Computed values

the BaSiO3(001)/NaInS2(10-11) heterojunction was studied in r2SCAN+rVV10 with HSE06 band edges, where its valence offset (film less substrate) equals -0.710 eV and its conduction offset (film less substrate) equals 2.95 eV.
Within G₀W₀@r2SCAN, RbPb2Br5 in I4/mcm (on the r2SCAN+rVV10 structure) is found to have a calculated least direct gap of 4.91 eV. As measured, RbPb2Br5 (I4/mcm) has an optical gap of 3.36 eV (tetragonal (NH4)Pb2Br5 type, powder, 300 K, diffuse reflectance UV-Vis).
triclinic NaTi8O13 in #1 was studied in r2SCAN+U, where its energy above hull equals 39 meV/atom and its density equals 4.00 g/cm³.
Within GGA-PBEsol, cubic SrMgZnAl in #216 (pressurized to 1.5 GPa) is found to have a density of states within about 0.2 eV of the Fermi level of 0.332 states/eV per atom and a mean Fermi velocity of 8.587 10⁵ m/s.